{"compound": "V4GaGe", "space_group": "#123", "system": "-2% (001) biaxial strain", "method": "PBEsol", "remark": "without LO-TO splitting", "highest optical phonon frequency at Γ [cm-1]": 341}
{"compound": "La3AgGeTe7", "space_group": "#173", "method": "r2SCAN+rVV10", "F_vib(50 K) [meV/atom]": 18, "F_vib(100 K) [meV/atom]": 11, "F_vib(200 K) [meV/atom]": -19, "F_vib(298 K) [meV/atom]": -60, "F_vib(600 K) [meV/atom]": -231, "F_vib(1000 K) [meV/atom]": -518}
{"compound": "Fe6Ti4O15", "space_group": "P-1", "method": "r2SCAN+U", "largest site-resolved magnetic moment [μB]": 3.89, "spontaneous magnetization [T]": 0.00, "energy gain of the FM state over the most stable alternative spin configuration [meV per magnetic atom]": -84}
{"compound": "Ba3ScRuAsO4", "space_group": "#129", "method": "r2SCAN+rVV10", "net magnetization [μB/atom]": 0.0}
{"compound": "monoclinic LaS2", "system": "free holes", "method": "HSE06 + spin-orbit coupling", "maximum power factor per unit relaxation time (PF/τ) at 300 K [×10¹⁰ W/(m K² s)]": 20, "maximum power factor per unit relaxation time (PF/τ) at 600 K [×10¹⁰ W/(m K² s)]": 39, "maximum power factor per unit relaxation time (PF/τ) at 900 K [×10¹⁰ W/(m K² s)]": 54}
{"compound": "HfV3SiC2", "space_group": "#63", "method": "r2SCAN", "density of states N(E) averaged over approximately EF ± 0.4 eV [states/eV per atom]": 0.570}
{"compound": "RhAuZn2", "space_group": "P4/mmm", "method": "r2SCAN", "DOS(EF) [per eV per atom]": 0.17}
{"compound": "AsGa3N4", "space_group": "#160", "method": "r2SCAN+D3(BJ)-ATM", "density of states N(E) averaged over approximately EF ± 0.2 eV [states/eV per atom]": 0.469}
{"compound": "RhIr2Pt", "space_group": "#160", "method": "r2SCAN", "Drude plasma energy ħΩ_p [eV]": 8.03, "root-mean-square Fermi velocity [×10⁵ m/s]": 5.57, "ρλ [×10⁻¹⁶ Ω m²]": 4.69, "plasma frequency along the direction where it is lowest [eV]": 7.02, "largest intraband plasma frequency [eV]": 8.49, "best-axis ρλ [×10⁻¹⁶ Ω m²]": 4.17}
{"compound": "PdBr2", "space_group": "C2/c", "method": "HSE06 + spin-orbit coupling", "undoped Seebeck coefficient at 900 K [uV/K]": -590}
{"compound": "K2NiF4-type Ba2SnO4", "experiment": "volume = 16.17 Å³/atom (diffraction)", "method": "r2SCAN", "volume [Å³/atom]": 16}
{"compound": "RbY(NH2)4", "space_group": "#15", "method": "r2SCAN", "energy above the hull (EAH) [meV/atom]": 0.0, "cohesive energy Ec [eV atom⁻¹]": 3.67, "density ρ [g/cm3]": 2.43}
{"compound": "CuGeBi", "space_group": "#216", "method": "PET-OMat-S (machine-learned potential)", "E_form [eV atom⁻¹]": 0.2}
{"compound": "AgCr3O9", "space_group": "#20", "method": "r2SCAN+U", "shortest Cr–O bond length [Å]": 1.58, "shortest Ag–O bond length [Å]": 2.28}
{"compound": "gamma-Y2Si2O7", "system": "self-localized electron", "method": "r2SCAN", "self-trapping energy [eV]": 0.07, "depth of the level below the bottom of the conduction band [eV]": 1.38, "distortion energy E_dist [eV]": 1.31, "hopping activation energy Ea [eV]": 0.07}
{"compound": "Sc2CoCuC", "space_group": "#123", "method": "r2SCAN", "volume [Å³/atom]": 15}